Experimental results

compound & method & unit cell volume [Å³] \\
\hline
Ni2GeO4 (spinel, Fd-3m, 56 atoms per cell) & experiment & 551.4 \\
EuRu4Sb12 (Im-3, 34 atoms per cell, X-ray diffraction) & experiment & 799.8 \\
Fe3Si2O5(OH)4 (greenalite, P31m, 18 atoms per cell, synthetic) & experiment & 186.4 \\
HoMn2Si2 (I4/mmm, 10 atoms per cell, diffraction) & experiment & 159.3 \\
NiRh2S4 (cubic spinel, Fd-3m, 56 atoms per cell, ceramic, X-ray diffraction) & experiment & 915.5 \\
C3H7ON2 (C2/c, 104 atoms per cell, 297 K, diffraction) & experiment & 857.4 \\
FeCr2O4 (spinel, Fd-3m, Z = 8, 298 K) & experiment & 588.1 \\
Cr3Si (Cr3Si type (A15), Pm-3n, 8 atoms per cell) & experiment & 94.2 \\
K2Mo2P2O11 (Pbcn, Z = 4, diffraction) & experiment & 904.8 \\
C19H20O4 (P1, 43 atoms per cell, 296 K, diffraction) & experiment & 399.3 \\
CuMgSn (MgAgAs type, F-43m, Z = 4) & experiment & 245.5 \\
C7H8Cl2O4 (C2, 84 atoms per cell, 100 K, diffraction) & experiment & 959.2 \\
SrCoO3 (cubic perovskite, Pm-3m, 5 atoms per cell) & experiment & 56.14 \\
LaOF (γ, R-3m, hexagonal axes, 18 atoms per cell) & experiment & 284.8 \\
ThRhSn (Fe2P type, P-62m, 9 atoms per cell) & experiment & 199.9 \\
Ba4NaSb3O12 (Im-3m, 40 atoms per cell, 298 K, diffraction) & experiment & 567.4 \\